DFT results

CaSiN2 in I-42d by PBEsol ΔSCF, scaled to measurement → estimated lowest 4f→5d absorption energy of Ce³⁺ 2.58 eV
Lu2O3 in Pnma by r2SCAN+U ΔSCF, scaled to measurement (remark: in a strongly distorted host) → estimated lowest 4f→5d absorption energy of Ce³⁺ 2.50 eV
Ca2BN2H in Pnma by PBEsol ΔSCF, scaled to measurement → estimated lowest 4f→5d absorption energy of Ce³⁺ 2.32 eV
Sr3Al2Hf2SiO12 in I4_1/acd, site: Sr2 by PBEsol ΔSCF, scaled to measurement → estimated lowest 4f→5d absorption energy of Ce³⁺ 2.85 eV